With r²SCAN, we obtain for Zr3O (space group R-3c) a volume of 18.0 Å3/atom. As measured, Zr3O (R-3c) has a volume of 17.83 Å³/atom (diffraction).

Calculations on Y2Rh3Al intermetallic (space group R-3m) with r²SCAN yield a volume-normalised absorption cross-section of a small spherical particle in water over 400–700 nm of 13 μm²/μm³ and a volume-normalised absorption cross-section of a small spherical particle in water over 700–1350 nm of 4.3 μm²/μm³.

Calculations on divanadium nitride (space group P-3m1) with r²SCAN yield a formation energy from the elements of -1.04 eV atom⁻¹. In the lab, V2N (P-31m) shows a formation enthalpy of -264.5 kJ/mol (298 K).

Calculations on Mn1 Sb4 Se7 (space group Cm) with r²SCAN+rVV10 yield an unsigned on-site spin magnetic moment (Mn, w/ SOC) of 4.32 Bohr magnetons.

With r²SCAN+rVV10, we obtain for B1 F6 P1 (space group P213) a magnetic moment per atom of 0.00 Bohr magnetons per atom.

Calculations on Ni3Ge (space group P63/mmc) (+1.2% uniaxial strain along [1-100]) with r²SCAN yield an average transverse strain of -0.358 %.

With r²SCAN+U, we obtain for Mg3VO4 (space group Cmmm) (at 600 K) a lattice thermal conductivity along the a axis of 14 W/(m K), a κ_lat (b axis) of 12 W/(m K) and a κL along c of 16 W/(m K).

With r²SCAN+rVV10, we obtain for the (102) surface of Ca5Au3 (space group I4/mcm) a surface energy σ of 0.75 J m-2.

Calculations on molybdenum(IV) sulfide (space group Pa-3) (at 2 GPa) with mBEEF yield a magnetic moment per atom of 0.67 Bohr magnetons per atom.

With HISS, we obtain for ordered Mg0.2Cd0.4Zn0.4Se (space group Imm2) (on the lattice of MgCd2Zn2S5) a calculated lowest direct bandgap of 3.005 eV.

Calculations on an isolated sheet of Ni2SnTe2 (nickel tin telluride) (space group P63/mmc) (3 layers) with TM yield a calculated band gap Eg of 0.00 eV.

Calculations on LaRuRhP2 (lanthanum ruthenium rhodium phosphide) (space group I-4m2) with PBEsol yield a volume of 17.2 Å3/atom.